Calculated properties

At the PBEsol level, orthorhombic Tm2BeB3C2 (space group #26) shows a density of 8.03 g/cm³, an energy above competing phases of 33 meV/atom and a states at Fermi level of 0.22 per eV per atom.
At the r²SCAN level, monoclinic ordered ScHf0.75Zr0.25 (space group #12) shows a resistivity times mean free path along worst axis of 15.8 ×10⁻¹⁶ Ω m² and a spin polarisation of current of -2 %.
At the r2SCAN + SOC level, electrons in Cu2SiSe3 (space group Cc) (remark: The undoped crystal's own electrons and holes change the coefficient by 10 μV/K or more up to 10¹⁸ per cm³ at 900 K, and the second set's often at heavier doping and lower temperature too. Those values hang on the gap, and on giving electrons and holes the same relaxation time. r2SCAN usually makes a gap too narrow. HSE06 gives these bands a gap of 1.37 eV) shows a Seebeck coefficient at 900 K (doping 1e+18 per cm³) of -320 μV/K, a Seebeck coefficient at 900 K (doping 1e+19 per cm³) of -261 μV/K, a Seebeck coefficient at 900 K (doping 1e+20 per cm³) of -158 μV/K and a Seebeck coefficient at 900 K (doping 1e+21 per cm³) of -89 μV/K.
According to r²SCAN, rhombohedral HfH2Se (space group #160) has a nearest neighbours (Hf–H) of 2.03 Å, a nearest neighbours (H–H) of 2.06 Å and a nearest neighbours (H–Se) of 2.55 Å.
According to r2SCAN + SOC, tetragonal ZrSiSe (space group #129) (remark: The undoped crystal's own electrons and holes change the coefficient by 10 μV/K or more up to 10²⁰ per cm³ at 300 K, up to 10²⁰ at 600 K and up to 10²¹ at 900 K, and the second set's often at heavier doping and lower temperature too. Those values hang on the overlap, and on giving electrons and holes the same relaxation time. r2SCAN can close a real gap. HSE06 gives these bands no gap) has a undoped conductivity over relaxation time (a, 300 K) of 89 ×10¹⁸ per Ω m s, a undoped conductivity over relaxation time (a, 600 K) of 130 ×10¹⁸ per Ω m s, a undoped conductivity over relaxation time (a, 900 K) of 170 ×10¹⁸ per Ω m s, a undoped conductivity over relaxation time (c, 300 K) of 28 ×10¹⁸ per Ω m s, a undoped conductivity over relaxation time (c, 600 K) of 32 ×10¹⁸ per Ω m s and a undoped conductivity over relaxation time (c, 900 K) of 37 ×10¹⁸ per Ω m s.
At the HSE06 level, Ba2PdIr3O12 (space group R-3m) shows a sizes of the largest moments within atomic spheres (Ir) of 0.75 μB and a sizes of the largest moments within atomic spheres (O) of 0.16 μB.
As measured, FeSi2 (P4/mmm) has a formation enthalpy of -77.8 kJ/mol (tetragonal). At the r²SCAN level, tetragonal FeSi2 shows a formation energy of -0.21 eV per atom.
When unstrained BeO (P63mc) is measured, the volume is 6.90 Å³/atom (diffraction). According to HSE06, wurtzite BeO (space group #186) (-2.4% uniaxial strain along [1-100]) has a volume of 6.7 Å³ per atom.
At the PET-MAD-S 1.6+D3(BJ) (machine-learned potential) level, Bi2STeCl2 (space group P3m1) (+2% uniaxial strain along [0001], other dimensions held) (remark: without LO-TO splitting) shows a highest zone-center phonon of 252 cm⁻¹.
According to r2SCAN + SOC, rhombohedral strontium tin arsenide (SrSn2As2) (space group #166) (remark: The undoped crystal's own electrons and holes change the coefficient by 10 μV/K or more up to 10¹⁹ per cm³ at 300 K, up to 10²⁰ at 600 K and up to 10²⁰ at 900 K, and the second set's often at heavier doping and lower temperature too. Those values, of which some even have their sign reversed, hang on the gap, and on giving electrons and holes the same relaxation time. r2SCAN usually makes a gap too narrow. HSE06 gives these bands a gap of 0.03 eV) has a undoped Seebeck coefficient with scattering by density of states (300 K) of 36 μV/K, a undoped Seebeck coefficient with scattering by density of states (600 K) of 40 μV/K and a undoped Seebeck coefficient with scattering by density of states (900 K) of 41 μV/K.
At the r2SCAN+rVV10 level, tetragonal copper cadmium gallium selenide (CuCd2GaSe4) (space group #121) shows a highest phonon frequency of 250 cm-1, a highest longitudinal phonon frequency at gamma of 250 cm-1, a mean phonon frequency of 139 cm-1, a Debye temperature of the mean phonon frequency of 267 K, a widest phonon gap of 12 cm-1 and a zero point energy of 25.9 meV/atom.
According to HSE06, CoC2O4·4H2O (space group P-1) has a sizes of the largest moments within atomic spheres (Co) of 2.63 μB.